Calculations on Pd4Ni4Pt (I4/mmm) with r²SCAN yield a lattice constant a of 8.073 Å, a lattice constant c of 3.654 Å, a density of 11.93 g/cm³ and a mean distance to the nearest neighbour of 2.610 Å.
With r²SCAN, we obtain for MoIr2Co (Cmcm, orthorhombic) (-0.75% biaxial strain in the (001) plane) a lattice constant a of 5.371 Å, a lattice constant b of 9.239 Å, a lattice constant c of 4.304 Å, a density of 16.77 g/cm³, a mean distance to the nearest neighbour of 2.608 Å and a shortest distance from Co to its first shell of neighbours of 2.621 Å.
With r²SCAN, we obtain for TaNb2Cr2Mo (Cmmm) (+2.4% biaxial strain in the (010) plane) a lattice constant a of 3.246 Å, a lattice constant b of 4.446 Å, a lattice constant c of 13.11 Å, a density of 9.949 g/cm³, a mean distance to the nearest neighbour of 2.672 Å and a shortest distance from Ta to its first shell of neighbours of 2.653 Å.
With r²SCAN, we obtain for RuNiGaAl (Pmmm, orthorhombic) a lattice constant a of 3.029 Å, a lattice constant b of 4.070 Å, a lattice constant c of 4.092 Å, a density of 8.441 g/cm³ and a mean distance to the nearest neighbour of 2.537 Å.
With r²SCAN, we obtain for Zr6MnAu (Fmmm, orthorhombic) a lattice constant a of 6.572 Å, a lattice constant b of 6.575 Å, a lattice constant c of 15.27 Å, a density of 8.046 g/cm³ and a mean distance to the nearest neighbour of 2.931 Å.
With r²SCAN, we obtain for K4NiO4 (C2/m, monoclinic) (spins ferromagnetic) a lattice constant a of 8.822 Å, a lattice constant b of 6.226 Å, a lattice constant c of 5.922 Å, a density of 2.939 g/cm³, a mean distance to the nearest neighbour of 2.188 Å and a β of the conventional cell of 104.2 °.
With r²SCAN, we obtain for MgAg2SnSe4 (P-42m, tetragonal) (+3% uniaxial strain along [001]) a lattice constant a of 5.860 Å, a lattice constant c of 6.411 Å, a density of 5.089 g/cm³, a mean distance to the nearest neighbour of 2.594 Å, a shortest distance from Ag to its first shell of neighbours of 2.662 Å and a longest distance from Ag to its first shell of neighbours of 2.662 Å.
As measured, Zr5Pb3 (P63/mcm) has a = 8.529, c = 5.852 Å (diffraction). With HSE06+D3, we obtain for Zr5Pb3 (P63/mcm) a lattice constant a of 8.451 Å and a lattice constant c of 5.725 Å.
As measured, Bi12TiO20 (I23) has a = 10.172 Å (polycrystal, 295 K, X-ray diffraction). With PBE0, we obtain for Bi12TiO20 (I23, cubic) a lattice constant a of 10.235 Å.
With r²SCAN, we obtain for ScIn2S4 (Imma, orthorhombic) a lattice constant a of 7.654 Å, a lattice constant b of 7.734 Å, a lattice constant c of 11.05 Å, a density of 4.089 g/cm³ and a mean distance to the nearest neighbour of 2.571 Å.
With r²SCAN, we obtain for HfNbInC (P-3m1, trigonal) a lattice constant a of 3.247 Å, a lattice constant c of 14.61 Å, a density of 9.918 g/cm³ and a mean distance to the nearest neighbour of 2.432 Å.
Measurements on C14H16Cl2N2O6 (P-1) find a = 4.966, b = 7.477, c = 11.845 Å (single crystal, 180 K, single-crystal X-ray diffraction, on the paper's own axes). Calculations on C14H16Cl2N2O6 (P-1, triclinic) (at 8 GPa) with r2SCAN+D3(BJ) yield a lattice constant a of 4.616 Å, a lattice constant b of 6.243 Å, a lattice constant c of 11.14 Å, a density of 2.144 g/cm³, a mean distance to the nearest neighbour of 1.160 Å and a shortest distance from N to its first shell of neighbours of 1.015 Å.